First-principles data

r2SCAN+rVV10 gives KLaSiTe4 (P21) an E_f of -1.05 eV atom⁻¹.

r2SCAN+rVV10 gives K₄Sr₁₂Sn₇Bi₁₂ (P4̄3n, cubic) an E_f of -0.69 eV atom⁻¹.

PET-OMAD-S (machine-learned potential) gives Sr2Li2BiSbTe6 (P-1) (2 + 2 superlattice) an E_f of -0.85 eV atom⁻¹.

r²SCAN predicts that AgPdRhF₆ (P4₂nm, tetragonal) has an E_f of -1.51 eV atom⁻¹.

r²SCAN predicts that Y₂Mg₃Au₄ (P3̄m1, trigonal) has an E_f of -0.70 eV atom⁻¹.

r2SCAN+rVV10 gives SrPuI₆ (C2/c, monoclinic) an E_f of -1.40 eV atom⁻¹.

r²SCAN predicts that antifluorite Ca₂Si has an E_f of -0.55 eV atom⁻¹. Experiment gives Ca2Si (Pnma) a formation enthalpy of -168 kJ/mol (powder, 298 K, Knudsen effusion mass spectrometry and microbalance).

r²SCAN gives Ti₂Pt₂Au₂InAl (P4̄m2, tetragonal) an E_f of -0.66 eV atom⁻¹.

HSE06 predicts that CsRbSn2F6 (Amm2) has an E_f of -2.57 eV atom⁻¹.

r²SCAN predicts that Sr₃SiO₅ (P6₃mc, hexagonal) has an E_f of -3.18 eV atom⁻¹.

r²SCAN gives Ba₅Sr₄Mg (P4/mmm, tetragonal) an E_f of -0.02 eV atom⁻¹.

HSE06 predicts that AuPdSb (P213) has an E_f of -0.26 eV atom⁻¹.

r²SCAN predicts that Cu₃O₄ (P2₁/c, monoclinic) has an E_f of -0.67 eV atom⁻¹.

r²SCAN gives MoSi (Pm3̄m, cubic) an E_f of -0.04 eV atom⁻¹.

BEEF-vdW gives rhombohedral Ni₃S₂ an E_f of -0.32 eV atom⁻¹. Experiment gives it a formation enthalpy of -216 kJ/mol (298 K).

r²SCAN predicts that Ba₂Au₃Si (Pmm2, orthorhombic) has an E_f of -0.72 eV atom⁻¹.